At the PBEsol+DMFT level, WPtNi2 intermetallic in I-4m2 shows an electronic specific heat coefficient of 7.016 mJ/(mol K²).
According to r²SCAN+DMFT at 600 K with a fixed double counting, C54 titanium disilicide (TiSi2) in Fddd (double counting: fixed, bands: r2scan, kelvin: 600) has a DMFT magnetic-ion character of the band-edge states (lesser of the two edge values, 0 if there is no gap or a broad band defines it) of 0.00 % and an electronic heat capacity coefficient by DMFT of 2.61 mJ/(mol K²). Measurements on TiSi2 (Fddd) find a Sommerfeld coefficient of 3.36 mJ/(mol K²) (from 1.6 to 22 K, from the heat capacity, on a single crystal).
According to r2SCAN, the yttrium cobalt silicide Y2CoSi in Amm2 has an energy above the convex hull of 73 meV atom⁻¹, a cohesive energy (E_coh) of 4.91 eV atom⁻¹, a N(E_F) of 0.65 per eV per atom, a Sommerfeld constant without mass enhancement of 6.16 mJ/(mol K²) and a crystal density of 5.07 g/cm³.
At the r2SCAN level, the rubidium lithium chromium oxide RbLiCrO4 in P31c shows an isochoric molar heat capacity at 50 K of 41.3 J/(mol K), an isochoric molar heat capacity at 100 K of 70.0 J/(mol K), an isochoric molar heat capacity at 200 K of 107.8 J/(mol K), an isochoric molar heat capacity at 298 K of 129.5 J/(mol K), an isochoric molar heat capacity at 600 K of 158.2 J/(mol K) and an isochoric molar heat capacity at 1000 K of 168.0 J/(mol K).
At the r2SCAN level, DyNiB4 in I4/mmm shows an energy above the convex hull of 0.0 meV atom⁻¹, a N(E_F) of 0.28 per eV per atom, a Sommerfeld constant without mass enhancement of 3.96 mJ/(mol K²) and a crystal density of 7.35 g/cm³.
At the r2SCAN level, the zirconium aluminum carbide Zr2Al3C4 in P63/mmc shows an energy above the convex hull of 0.0 meV atom⁻¹, a cohesive energy (E_coh) of 6.45 eV atom⁻¹, a N(E_F) of 0.10 per eV per atom, a Sommerfeld constant without mass enhancement of 2.16 mJ/(mol K²) and a crystal density of 4.79 g/cm³. In the lab, Zr2Al3C4 (P63mc) shows a density of 4.73 g/cm³ (ceramic).
At the PBEsol+DMFT level, Mn2Fe3Al4 intermetallic in P-3m1 (at 12 GPa) shows an electronic specific heat coefficient of 131.94 mJ/(mol K²).
According to r2SCAN, the gold zinc germanide Au6ZnGe2 in C2/m has an energy above the convex hull of 101 meV atom⁻¹, a cohesive energy (E_coh) of 3.27 eV atom⁻¹, a N(E_F) of 0.33 per eV per atom, a Sommerfeld constant without mass enhancement of 7.02 mJ/(mol K²), a crystal density of 14.16 g/cm³ and a spin-orbit-corrected formation energy per atom of 0.032 eV atom⁻¹.
According to r2SCAN, Sc3Ru2Pt intermetallic in P4/mmm has an energy above the convex hull of 10 meV atom⁻¹, a cohesive energy (E_coh) of 5.95 eV atom⁻¹, a N(E_F) of 0.39 per eV per atom, a Sommerfeld constant without mass enhancement of 5.52 mJ/(mol K²), a crystal density of 8.84 g/cm³ and a spin-orbit-corrected formation energy per atom of -0.879 eV atom⁻¹.
According to r2SCAN, Sc6Rh2Al intermetallic in Immm has an energy above the convex hull of 18 meV atom⁻¹, a cohesive energy (E_coh) of 4.90 eV atom⁻¹, a N(E_F) of 0.95 per eV per atom, a Sommerfeld constant without mass enhancement of 20.16 mJ/(mol K²) and a crystal density of 4.48 g/cm³.
At the r2SCAN level, the magnesium scandium zirconium nitride MgScZr2N4 in Imma shows an energy above the convex hull of 17 meV atom⁻¹, a cohesive energy (E_coh) of 6.38 eV atom⁻¹, a N(E_F) of 0.15 per eV per atom, a Sommerfeld constant without mass enhancement of 2.88 mJ/(mol K²) and a crystal density of 5.52 g/cm³.
According to r²SCAN, harmonic, CsMg4B3N6 in P-1 (element: Cs) has a band-edge frequency ratio f_upper/f_lower of the first phononic bandgap calculated with r2SCAN (1 if no gap exists) of 1.08, a phonon zero-point energy computed with the r2SCAN functional of 94.0 meV atom⁻¹, a r2SCAN vibrational entropy at 298 K of 246 J/(mol K), an average vibrational frequency of Cs (r2SCAN) of 62 cm-1, a mean force constant of Cs (r2SCAN) of 39 N/m and an RMS displacement of Cs along one axis at 0 K (r2SCAN) of 0.0513 Å.
According to r2SCAN, Ba8ZnGa2 intermetallic in C2/m has an energy above the convex hull of 18 meV atom⁻¹, a cohesive energy (E_coh) of 2.34 eV atom⁻¹, a N(E_F) of 0.75 per eV per atom, a Sommerfeld constant without mass enhancement of 19.6 mJ/(mol K²) and a crystal density of 4.48 g/cm³.
At the r2SCAN level, ThMgZn in P-62m shows an energy above the convex hull of 0.0 meV atom⁻¹, a cohesive energy (E_coh) of 3.23 eV atom⁻¹, a N(E_F) of 0.49 per eV per atom, a Sommerfeld constant without mass enhancement of 3.45 mJ/(mol K²), a crystal density of 7.50 g/cm³ and a spin-orbit-corrected formation energy per atom of -0.198 eV atom⁻¹.
At the r²SCAN+U level, dinickel orthosilicate (Ni2SiO4) in Fd-3m shows a phonon entropy S_ph(50 K) of 2.1 J/(mol K), a phonon entropy S_ph(100 K) of 16.1 J/(mol K), a phonon entropy S_ph(200 K) of 58.8 J/(mol K), a phonon entropy S_ph(298 K) of 100.8 J/(mol K), a phonon entropy S_ph(600 K) of 199.5 J/(mol K) and a phonon entropy S_ph(1000 K) of 282.8 J/(mol K). When Ni2SiO4 (olivine, Pnma) is measured, the standard entropy is 128.1 J/(mol K) (298 K).
At the r2SCAN level, Y3CuGeS7 in P63 shows an isochoric molar heat capacity at 50 K of 66 J/(mol K), an isochoric molar heat capacity at 100 K of 157 J/(mol K), an isochoric molar heat capacity at 200 K of 244 J/(mol K), an isochoric molar heat capacity at 298 K of 271 J/(mol K), an isochoric molar heat capacity at 600 K of 292 J/(mol K) and an isochoric molar heat capacity at 1000 K of 296 J/(mol K).
According to r²SCAN+rVV10, Tb16B4Br23 in C2/m has an energy above the convex hull of 1 meV atom⁻¹, a N(E_F) of 0.12 per eV per atom, a Sommerfeld constant without mass enhancement of 12.5 mJ/(mol K²), a crystal density of 6.08 g/cm³ and a net non-4f magnetic moment of 1 μB per formula unit.
At the PBEsol+DMFT level, Sc2Zr2Ti3MnP4 in Cmm2 shows an electronic specific heat coefficient of 44.58 mJ/(mol K²).
At the r2SCAN level, the indium ruthenium oxide InRuO4 in P2/c shows an isochoric molar heat capacity at 50 K of 14.4 J/(mol K), an isochoric molar heat capacity at 100 K of 42.6 J/(mol K), an isochoric molar heat capacity at 200 K of 87.6 J/(mol K), an isochoric molar heat capacity at 298 K of 112.8 J/(mol K), an isochoric molar heat capacity at 600 K of 138.0 J/(mol K) and an isochoric molar heat capacity at 1000 K of 145.2 J/(mol K).
At the PBEsol+DMFT level, Co2NiSi3P6 in C2 shows an electronic specific heat coefficient of 17.94 mJ/(mol K²).
According to r2SCAN, NaCdIn2 intermetallic in Cmcm has an energy above the convex hull of 0.0 meV atom⁻¹, a cohesive energy (E_coh) of 1.92 eV atom⁻¹, a N(E_F) of 0.23 per eV per atom, a Sommerfeld constant without mass enhancement of 2.16 mJ/(mol K²) and a crystal density of 5.91 g/cm³.
According to r2SCAN, Ca4AgAu3 intermetallic in Pmm2 has an energy above the convex hull of 4 meV atom⁻¹, a cohesive energy (E_coh) of 3.40 eV atom⁻¹, a N(E_F) of 0.61 per eV per atom, a Sommerfeld constant without mass enhancement of 11.52 mJ/(mol K²), a crystal density of 6.98 g/cm³ and a spin-orbit-corrected formation energy per atom of -0.721 eV atom⁻¹.
At the r²SCAN, harmonic, at constant volume level, the strontium tantalum oxide Sr4Ta2O9 in P-3c1 shows a C_v (r2SCAN, harmonic, T = 298 K) of 302 J/(mol K).
According to r2SCAN, CaMg2Zn3 in P63/mmc has an energy above the convex hull of 64 meV atom⁻¹, a cohesive energy (E_coh) of 1.80 eV atom⁻¹, a N(E_F) of 0.38 per eV per atom, a Sommerfeld constant without mass enhancement of 5.34 mJ/(mol K²) and a crystal density of 3.95 g/cm³.